Within HLE16, C₁₀H₂₄As₂O₄ (C2/m, #12) is found to have a calculated energy gap of 3.5 eV. Within r2SCAN+rVV10 with HSE06 band edges, Fm3̄m YN(100) on a Pm3̄m CsPbF₃(100) substrate is found to have a ΔE_v (film relative to the substrate) of 0.700 eV and a ΔE_c (film relative to the substrate) of -0.997 eV. Within DFT-r2SCAN, RuScPb₂O₆ (C2/m, #12) is found to have a formation energy per atom of -1.9 eV atom⁻¹. Ga₂SrS₄ (I422, #97) (absolute temperature 600 K) was studied in DFT-r2SCAN, where its force from third-order IFCs as % of that from second-order IFCs at classical thermal displacements equals 25, its four-phonon percentage of the total scattering rate of heat-carrying phonons equals 16 and its 100 × κ_C/(κ_P + κ_C) equals 10. Within DFT-r2SCAN, Ru2AsP3 (Pm) is found to have a stiffness matrix element C44 of 95.5 GPa, a stiffness matrix element C55 of 168 GPa, a stiffness matrix element C66 of 180 GPa, a stiffness matrix element C15 of -4.1 GPa, a stiffness matrix element C25 of -2.0 GPa and a stiffness matrix element C35 of -7.0 GPa. Within DFT-r2SCAN, Bi₃Ti₁₃ (Amm2, #38) is found to have a net spin moment of 0.3 μ_B/atom. Within r2SCAN+rVV10 with HSE06 band edges, Ia-3 La2O3(110) on Pnma Sb2Se3(100) is found to have a ΔE_v (film relative to the substrate) of -1.60 eV and a ΔE_c (film relative to the substrate) of 1.97 eV. Sn₃AgSr₂ (Cm, #8) was studied in DFT-r2SCAN, where its mean Bader charge on strontium atoms equals 1.35 e, its mean Bader charge on silver atoms equals -0.61 e and its mean Bader charge on tin atoms equals -0.69 e. Within r2SCAN+U+rVV10, RbTl2CuCl5 (I422) is found to have a normalized first moment of the occupied Cu 3d projected density of states about the VBM of -3.76 eV, a number of electrons in occupied 3p states per Cl atom of 5.5 and a normalized first moment of the occupied Cl 3p projected density of states about the VBM of -2.13 eV. Within PET-MAD-S 1.6 (machine-learned potential), SnNbTiC (P6₃mc, #186) is found to have a K_0 of 126 GPa. Within DFT-r2SCAN, CuH₂Se₂O₆ (P2₁/c, #14) (remark: without LO-TO splitting) is found to have a top zone-centre optical mode of 3098 cm⁻¹. SnAg₂BaGe (I4mm, #107) was studied in DFT-r2SCAN, where its Sn-site V_zz equals 6.47 ×10²¹ V/m², its EFG asymmetry parameter η at the Sn site equals 0.00, its Ge-site V_zz equals 6.50 ×10²¹ V/m², its EFG asymmetry parameter η at the Ge site equals 0.00, its size of the Ge NMR quadrupolar coupling C_Q equals 30.8 MHz and its Ge NQR frequency ν_NQR (highest line) equals 5.14 MHz. La3Zn4Ga4 (Immm) was studied in DFT-r2SCAN, where its ε_2^inter(0.5 eV) equals 83, its ε_2^inter(0.75 eV) equals 36, its ε_2^inter(1 eV) equals 27, its ε_2^inter(1.25 eV) equals 20, its ε_2^inter(1.5 eV) equals 19 and its ε_2^inter(2 eV) equals 18. Within DFT-r2SCAN, Ti2SnC MAX phase (P63/mmc) is found to have a net spin moment of 0.0 μ_B/atom. Within r2SCAN+rVV10, Y₄LaSe₆ (Cmcm, #63) is found to have a mean Bader charge on lanthanum atoms of 1.80 e, a mean Bader charge on yttrium atoms of 1.76 e and a mean Bader charge on selenium atoms of -1.48 e. Cu₄Tm₃Si₄ (Immm, #71) was studied in DFT-r2SCAN, where its mean E_vac for a set of vacancies equals 1.98 eV. Within DFT-r2SCAN, Pd₈Fe (I4/mmm, #139) is found to have a calculated energy gap of 0.0 eV. Within r2SCAN+U, IrMnZnO₆ (P3̄1c, #163) is found to have a lattice vibrational free energy at 50 K of 73 meV/atom, a lattice vibrational free energy at 100 K of 72 meV/atom, a lattice vibrational free energy at 200 K of 64 meV/atom, a lattice vibrational free energy at 298 K of 50 meV/atom, a lattice vibrational free energy at 600 K of -29 meV/atom and a lattice vibrational free energy at 1000 K of -187 meV/atom. Within DFT-PBEsol, Ni₆Co₂FeMn₃ (Pmm2, #25) (keeping the Mn₃FePt₂Ni₆ lattice) is found to have a mean density of states in a window of roughly ±0.4 eV centred on E_F of 1.220 states/eV per atom, a spin polarization around the Fermi energy of -8.05 % and a highest spin magnetic moment among all atomic sites of 3.201 Bohr magnetons. ScGe₂ (Cmcm, #63) (+3.6% uniaxial strain parallel to [001]) was studied in DFT-PBEsol, where its lowest optical-branch frequency at the BZ center (negative for an imaginary mode) equals 82.43 cm⁻¹. The (101̄0) facet of Tl₂Ba (P6₃/mmc, #194) (terminated by Tl over Tl) was studied in DFT-r2SCAN, where its vacuum work function equals 3.9 eV. Pb₂SrO₂Br₂ (C2/m, #12) (keeping the SrPb₂O₂Cl₂ lattice) was studied in rVV10, where its calculated lowest direct band-gap energy E_dir equals 2.208 eV. Within HSE06+SOC, holes in BiTiNbO6 (P1) is found to have a S at carrier concentration 1e+18 cm⁻³ and T = 900 K of 759 μV/K, a S at carrier concentration 1e+19 cm⁻³ and T = 900 K of 560 μV/K, a S at carrier concentration 1e+20 cm⁻³ and T = 900 K of 362 μV/K and a S at carrier concentration 1e+21 cm⁻³ and T = 900 K of 162 μV/K. Within r2SCAN+rVV10, PbBi2Se2S2 (R-3m) is found to have a calculated minimum vertical gap between the valence and conduction bands of 0.65 eV and a calculated band gap with SOC of 0.08 eV. Within DFT-r2SCAN, cubic NbAgO₃ is found to have an atomic volume of 12 Å³/atom. As measured, NbAgO3 (Pbcm) has a volume of 12.15 Å³/atom (292 K, diffraction). Within r2SCAN+U, CrTiO₄H (Pmc2₁, #26) is found to have a density of 4.04 g cm⁻³ and a ΔE vs. competing phases of 15 meV/atom. Within DFT-r2SCAN, Cr₄Ge₂CN (P3̄m1, #164) is found to have a shear modulus G of 85.2 GPa, a Young's modulus E of 217 GPa, a Poisson's ratio (μ) of 0.27, a density of 6.68 g cm⁻³, a K of 157 GPa and an elastic anisotropy (universal index) of 0.26. Within r2SCAN+U, NaCuNiF6 (P-31c) is found to have a net spin moment of 0.0 μ_B/atom. Ga₃Ge (P4/mmm, #123) was studied in DFT-r2SCAN, where its real part of the relative permittivity at 633 nm equals -49 and its imaginary relative permittivity (2nk) at 633 nm equals 19. Within DFT-HSE06, the (011̄20) facet of ordered Hg₀.₂Cd₀.₈Se (R3m, #160) (terminated by HgCd₄Se₅ over HgCd₄Se₅, from the bulk band edges) is found to have an E_vac − E_CBM of 5.1 eV. Within r2SCAN+rVV10, MgSiN₂ (P4₁2₁2, #92) is found to have an atomic volume of 11 Å³/atom. Within DFT-r2SCAN, PtCuCaO₄ (C2/c, #15) is found to have a B/G of 2.74, a longitudinal speed of sound of 5.08 km s⁻¹, a shear wave velocity of 2.52 km s⁻¹, a mean sound speed of 2.82 km s⁻¹, a Debye characteristic temperature of 369 K and a minimal lattice thermal conductivity (k_min) of 1.1 W/mK.